Calculated properties

Task: estimate the r²SCAN result for La2Pt4CuGa3 (space group P-4m2).
Answer: mean Bader charge (La) 1.67 e, mean Bader charge (Pt) -1.17 e, mean Bader charge (Cu) 0.07 e and mean Bader charge (Ga) 0.43 e

Task: estimate the r2SCAN+rVV10 result for AgAsSe (space group Pnma).
Answer: plasma frequency 0.97 eV, rms Fermi velocity 3.41 ×10⁵ m/s, resistivity times mean free path 190 ×10⁻¹⁶ Ω m², lowest plasma frequency 0.52 eV, highest plasma frequency 1.48 eV and resistivity times mean free path along best axis 88.4 ×10⁻¹⁶ Ω m²

Q: What does r²SCAN give for Cs2IrF6 (space group P-3m1)?
A: The largest spin moment within a sphere is 0.52 μB.

Q: What does r²SCAN give for Tl2ReF7 (space group C2/c)?
A: The Curie Weiss temperature is 0.97 K.

Task: estimate the HSE result for Cs2Se5 (space group C2/m).
Answer: mean electron mass 0.48 electron masses

Q: What does r²SCAN give for Pd8Bi2S (space group Immm)?
A: The field gradient Vzz (Bi) is -16.9 ×10²¹ V/m², the field gradient's asymmetry (Bi) is 0.89, the quadrupole coupling size (Bi) is 173 MHz, the highest NQR line (Bi) is 26.9 MHz, the field gradient Vzz (S) is 1.37 ×10²¹ V/m² and the field gradient's asymmetry (S) is 0.76.

Q: What does r²SCAN give for Sr3In2Al2 (space group Immm)?
A: The unscreened plasma energy of free electrons is 2.79 eV, the least unscreened plasma energy over polarisations is 1.59 eV, the lowest plasmon is 10.75 eV, the plasmonic quality −ε1/ε2 at 633 nm is 0.24, the sunlight absorbed by an opaque piece is 49 % and the daylight through a 10 nm film is 34 %.

Task: estimate the r2SCAN + SOC result for Ag3PO4 (space group C2/c).
Answer: r2SCAN gap with the coupling 0.76 eV

Q: What does r2SCAN shifted to the HSE06 gap give for Lu2O2(CO3) (space group Fmm2)?
A: The refractive index at 589 nm (along a) is 1.83, the refractive index at 589 nm (along b) is 1.90 and the refractive index at 589 nm (along c) is 1.93.

Task: estimate the r²SCAN result for Nb2Pd9Bi (space group P4/mmm).
Answer: absorption of a small sphere in water (400 to 700 nm) 9.5 μm²/μm³ and absorption of a small sphere in water (700 to 1350 nm) 3.2 μm²/μm³

Q: What does r²SCAN give for MgZrAg2 (space group P4/mmm)?
A: The unscreened plasma energy of free electrons is 6.01 eV, the least unscreened plasma energy over polarisations is 5.21 eV, the lowest plasmon is 11.35 eV, the plasmonic quality −ε1/ε2 at 633 nm is 0.50, the sunlight absorbed by an opaque piece is 35 % and the daylight through a 10 nm film is 44 %.

Q: What does r2SCAN+U+rVV10 give for NiAs2O6 (space group P-31m)?
A: The calculated band gap is 3.42 eV.

Task: estimate the r²SCAN result for La2GaSi (space group Amm2).
Answer: resistivity times mean free path along worst axis 58.6 ×10⁻¹⁶ Ω m² and spin polarisation of current 71 %

Q: What does r²SCAN give for Sr2La2MgTi3O12 (space group P1)?
A: The elastic constant (C11) is 263 GPa, the elastic constant (C12) is 85.5 GPa, the elastic constant (C13) is 87.2 GPa, the elastic constant (C22) is 297 GPa, the elastic constant (C23) is 124 GPa and the elastic constant (C33) is 279 GPa.

Task: estimate the r²SCAN result for Sc2MgIn9 (space group P4/mmm).
Answer: wavelength (dip in reflectance) 420 nm and reflectance (dip in reflectance) 67 %

Q: What does r²SCAN give for ScHfZr2 (space group Pnma)?
A: The density of states within about 0.4 eV of the Fermi level is 0.925 states/eV per atom.

Q: What does r²SCAN give for Sc4PtIn3 (space group P4/mmm)?
A: The log moment slope with log volume is 0.05 and the hydrostatic bulk modulus is 80.3 GPa.

Q: What does HISS give for rhombohedral perovskite LaAlO3 ((0001) plane strained biaxially by -4.5%)?
A: The calculated band gap is 5.57 eV.
As measured, unstrained LaAlO3 (R-3c) has a band gap of 5.6 eV (single crystal, optical measurement).

Task: estimate the HSE result for a Mo_Hf center in glassy La2Hf2O7 (mean of the individual site values) (remark: this method missed its lab check; a learned potential made the glass).
Answer: vertical level above valence band (charge +2 to +1) 3.39 eV, vertical level below conduction band (charge +2 to +1) 1.95 eV, vertical level above valence band (charge +1 to +2) 1.22 eV, vertical level below conduction band (charge +1 to +2) 4.11 eV, vertical level above valence band (charge +1 to 0) 4.25 eV and vertical level below conduction band (charge +1 to 0) 1.08 eV

Q: What does r²SCAN give for Y3Ru4Ga4 (space group Immm)?
A: The nearest neighbours (Ru–Ga) is 2.46 Å, the nearest neighbours (Y–Ga) is 3.03 Å and the nearest neighbours (Y–Ru) is 3.09 Å.

Q: What does r²SCAN give for ScGa4N5 (space group I-4m2)?
A: The density is 5.469 g/cm³, the mean distance to the nearest neighbour is 1.970 Å, the lattice constant a is 3.232 Å, the lattice constant c is 22.89 Å and the mean distance from the Ga site to its 4 nearest neighbours is 1.960 Å.

Task: estimate the r2SCAN+rVV10 result for TlYSn2Br8 (space group P2/m).
Answer: volume 35.2 Å³ per atom

Task: estimate the HSE result for Bi8Al2CrSi9O36 (space group P1).
Answer: calculated band gap 1.47 eV

Task: estimate the r²SCAN result for Ni7Si3 (space group C2/m).
Answer: bulk modulus 217 GPa